Experiments find that Sc5Pb3 (P63/mcm, Z = 2, diffraction) has a unit-cell volume of 382.3 Å³.
Experiment gives LaTa7O19 (P-6c2, Z = 2, X-ray diffraction) a unit-cell volume of 673.4 Å³.
Experiment gives CaB2O4 (Pccn, 56 atoms per cell, diffraction) a unit-cell volume of 579.8 Å³.
Experiments find that P (orthorhombic black phosphorus (A17), Cmce, 8 atoms per cell, neutron powder diffraction) has a unit-cell volume of 151.8 Å³.
Experiment gives Mg3BeAl8O16 (P63mc, Z = 2, diffraction) a unit-cell volume of 513.5 Å³.
Experiments find that NaErO2 (α-NaFeO2 type, R-3m, hexagonal axes, 12 atoms per cell) has a unit-cell volume of 163.7 Å³.
Experiments find that BaYbSn3 (Cmce, 80 atoms per cell, 293 K, diffraction) has a unit-cell volume of 2564 Å³.
Experiment gives KTaCu2Se4 (Ama2, 32 atoms per cell, diffraction) a unit-cell volume of 816.6 Å³.
Experiment gives Al5C3N (hexagonal, P63mc, Z = 2) a unit-cell volume of 202.4 Å³.
Experiments find that LaIr4B4 (NdCo4B4 type, P42/n, Z = 2, X-ray diffraction) has a unit-cell volume of 233.9 Å³.
Experiment gives Na2SO3 (hexagonal, P-3, 12 atoms per cell) a unit-cell volume of 158.3 Å³.
Experiment gives SrLiAs (Pnma, Z = 4, 295 K, diffraction) a unit-cell volume of 277.6 Å³.
Experiments find that CoH2CO3 (R-3, hexagonal axes, Z = 18, 295 K, diffraction) has a unit-cell volume of 1382 Å³.
Experiments find that C4H7N9 (P21/c, 80 atoms per cell, 200 K, diffraction) has a unit-cell volume of 786.5 Å³.
Experiment gives ZnSiP2 (I-42d, Z = 4) a unit-cell volume of 304.4 Å³.
Experiments find that ZnH18C6S2N2O6 (C2/c, Z = 4, 296 K, diffraction) has a unit-cell volume of 1379 Å³.
Experiments find that PuTeSO7 (P21/c, 40 atoms per cell, 100 K, diffraction) has a unit-cell volume of 526.1 Å³.
Experiment gives KBrF4 (I4/mcm, 24 atoms per cell, powder neutron diffraction) a unit-cell volume of 422.6 Å³.
Experiments find that C4H8O5N2 (Pnma, 76 atoms per cell, 218 K, diffraction) has a unit-cell volume of 697.8 Å³.
Experiments find that C8H11ClOPtS (P-1, 46 atoms per cell, 293 K, diffraction) has a unit-cell volume of 520.6 Å³.
Experiments find that SrNdCuS3 (Pnma, 24 atoms per cell, polycrystal, powder X-ray diffraction) has a unit-cell volume of 520.1 Å³.
Experiments find that CuLaO2 (delafossite, R-3m, hexagonal axes, 12 atoms per cell) has a unit-cell volume of 217.4 Å³.
Experiment gives FeNi2S4 (violarite, Fd-3m, 56 atoms per cell, powder X-ray diffraction) a unit-cell volume of 847.9 Å³.
Experiment gives Gd4C2Br3 (Pnma, Z = 4, diffraction) a unit-cell volume of 823.6 Å³.
Experiments find that Th2N2Bi ((Na,Bi)2O2Cl type, I4/mmm, Z = 2) has a unit-cell volume of 226.2 Å³.
Experiments find that Na3VS3O12 (R-3, hexagonal axes, Z = 6, 293 K, diffraction) has a unit-cell volume of 1422 Å³.
Experiments find that YSi3Ni (Cmmm, 20 atoms per cell, single crystal, single-crystal X-ray diffraction) has a unit-cell volume of 327.1 Å³.
Experiments find that MnS (B3, F-43m, 8 atoms per cell) has a unit-cell volume of 174.7 Å³.
Experiment gives Fe2CuO4 (cubic spinel, Fd-3m, 56 atoms per cell, quenched from 1000 °C) a unit-cell volume of 590.6 Å³.
Experiments find that La(OH)3 (hexagonal, P63/m, Z = 2, X-ray diffraction) has a unit-cell volume of 142.4 Å³.
Experiments find that CeNiGe3 (orthorhombic SmNiGe3-type, Cmmm, 20 atoms per cell, 300 K, Cmmm setting, powder x-ray diffraction with Si reference) has a unit-cell volume of 376.8 Å³.
Experiments find that GdNiAl3 (orthorhombic YNiAl3-type, Pnma, Z = 4, 300 K, Pnma setting, powder XRD) has a unit-cell volume of 354.4 Å³.